Simulation summary

With hybrid DFT (HSE06), we obtain for monoclinic KMoF4 (#15) a calculated electronic band gap of 3.67 eV.

Calculations on hexagonal Ra2Ca2Bi2O (#194) with hybrid DFT (HSE06) yield a calculated electronic band gap of 1.54 eV.

As measured, Tl3SbS3 (R3m) has a band gap of 1.8 eV. With hybrid DFT (HSE06), we obtain for rhombohedral Tl3SbS3 (#160) a calculated electronic band gap of 1.02 eV.

Calculations on cubic ThNbN3 (#221) with DFT (r2SCAN) yield a calculated electronic band gap of 0.07 eV.

Calculations on trigonal Ge3SiC2 (#156) (pressurized to 3 GPa) with DFT (r2SCAN) yield a calculated electronic band gap of 0.00 eV.

With hybrid DFT (HSE06), we obtain for Fr2CeI4Br2 (Imm2) a calculated electronic band gap of 1.80 eV.

When BaS2 (C2/c) is measured, the band gap is 2.72 eV (nanostructure, diffuse reflectance). With hybrid DFT (HSE06), we obtain for monoclinic BaS2 (#15) a calculated electronic band gap of 2.74 eV.

In experiments on CuBr (zinc blende, F-43m), the band gap is 3.07 eV (0 K, direct). Calculations on orthorhombic CuBr (#63) with hybrid DFT (HSE06) yield a calculated electronic band gap of 2.68 eV.

Measurements on Sr2SiS4 (P21/m) find an optical gap of 4.35 eV (roughly, the onset of absorption, at an unstated temperature, by diffuse reflectance, on a powder). Calculations on monoclinic Sr2SiS4 (#4) with hybrid DFT (HSE06) yield a calculated electronic band gap of 3.93 eV.

With hybrid DFT (HSE06), we obtain for KMnF3 (I4/mcm) a calculated electronic band gap of 5.21 eV.

Calculations on SbPSe3 (R3m) (start: r²SCAN) with GW (G₀W₀@r²SCAN) yield a calculated electronic band gap of 0.70 eV.

Calculations on Th4AsP2 (I-42d) with hybrid DFT (HSE06) yield a calculated electronic band gap of 0.00 eV.

Calculations on the (001) surface of AuZr2 (I4/mmm) (11.4 Å film) with DFT (LDA) yield a calculated electronic band gap of 0.00 eV.

Calculations on SrMgO2 (P4/mmm) with DFT (LDA) yield a calculated electronic band gap of 1.92 eV.

As measured, NaRhO2 (R-3m) has a band gap of 1.8 eV (298 K, UV-vis diffuse reflectance). Calculations on O3-NaRhO2 with DFT (r2SCAN) yield a calculated electronic band gap of 1.70 eV.

Calculations on rhombohedral NbV2B6 (#166) with DFT-PBE yield a calculated electronic band gap of 0.00 eV.

Experiment gives GaAl2N3 (alloy, P63mc) a band gap of 4.87 eV (film, optical transmittance and reflectance). Calculations on trigonal GaAl2N3 (#156) ((0001) plane strained biaxially by -3%) with DFT-PBEsol yield a calculated electronic band gap of 2.73 eV.

With PBEsol+U, we obtain for trigonal ZnSiN2 (#156) ((0001) plane strained biaxially by -2%) a calculated electronic band gap of 1.28 eV.

In experiments on unstrained CdSe (zincblende, F-43m), the band gap is 1.7 eV (300 K). With HSEsol, we obtain for zinc-blende CdSe (F-43m) (+1% biaxial strain in the (001) plane, other dimensions held) a calculated electronic band gap of 1.37 eV.

In experiments on CaIrSi3 (I4mm), the band gap is 0 eV (a metal, no gap). With AM05, we obtain for tetragonal CaIrSi3 (#107) a calculated electronic band gap of 0.00 eV.

Calculations on monoclinic LiZnVO4 (#4) with GW (G₀W₀@r²SCAN) yield a calculated electronic band gap of 5.86 eV.

Measurements on unstrained ZnGeN2 (Pna21) find a band gap of 3.2 eV. With HSE06@PBE, we obtain for ZnGeN2 (R-3m) (+2.4% biaxial strain in the (0001) plane, other dimensions held) a calculated electronic band gap of 1.56 eV.

With DFT (r2SCAN), we obtain for ScInN2 (P-4m2) (+1.2% uniaxial strain along [001]) a calculated electronic band gap of 1.63 eV.

In the lab, GaAs (F-43m) at ambient pressure shows a band gap of 1.4 eV (300 K). Calculations on zinc-blende GaAs (pressurized to 1.5 GPa) with DFT (r2SCAN) yield a calculated electronic band gap of 1.12 eV.